Calculated properties

trigonal CaPbMnBr₆ (P3̄1c) | r2SCAN+U+rVV10 | calculated E_g^dir: 3.55 eV | calculated SOC-corrected band gap: 2.71 eV
CsGe (P-43n) | HSE06 | calculated E_g^dir: 1.95 eV | calculated SOC-corrected band gap: 1.94 eV
Na2CdSnSe4 (I-4) | HSE06 | calculated E_g^dir: 2.25 eV | calculated SOC-corrected band gap: 2.19 eV | calculated lowest direct energy gap with spin–orbit effects: 2.19 eV
monoclinic K₂Ag₂SrCl₆ (C2/m) | HSE06 | calculated E_g^dir: 4.51 eV | calculated SOC-corrected band gap: 4.38 eV
orthorhombic Sr₂CeS₄ (Pbam) | HSE06 | calculated E_g^dir: 2.39 eV
monoclinic KNaLiBr₃ (P2₁/m) | HSE06 | calculated E_g^dir: 5.54 eV | calculated SOC-corrected band gap: 5.40 eV | calculated lowest direct energy gap with spin–orbit effects: 5.40 eV
monoclinic Rb₂DyYTe₄ (P2/m) | HSE06 (remark: 4f levels left out) | calculated E_g^dir: 1.97 eV | calculated SOC-corrected band gap: 1.67 eV | calculated lowest direct energy gap with spin–orbit effects: 1.67 eV
orthorhombic Rb₂NpO₃ (Cmc2₁) | HSE06 | calculated E_g^dir: 3.06 eV
monoclinic divanadium trioxide | GW (G0W0@HSE06) | calculated E_g^dir: 2.32 eV | calculated SOC-corrected band gap: 2.25 eV | QP renormalization factor Z_VBM: 0.74 | quasi-particle pole strength at the conduction band bottom: 0.75 [lab value: band gap = 0.6 eV (at an unstated temperature)]
rhombohedral Na₂ErPuO₆ (R3̄) | HSE06 (remark: 4f levels left out) | calculated E_g^dir: 3.28 eV
rhombohedral La₃ErO₆ (R3̄) | HSE06 (remark: 4f levels left out) | calculated E_g^dir: 5.40 eV
RbBC7 (P-6m2) | HSE06 | calculated E_g^dir: 0.63 eV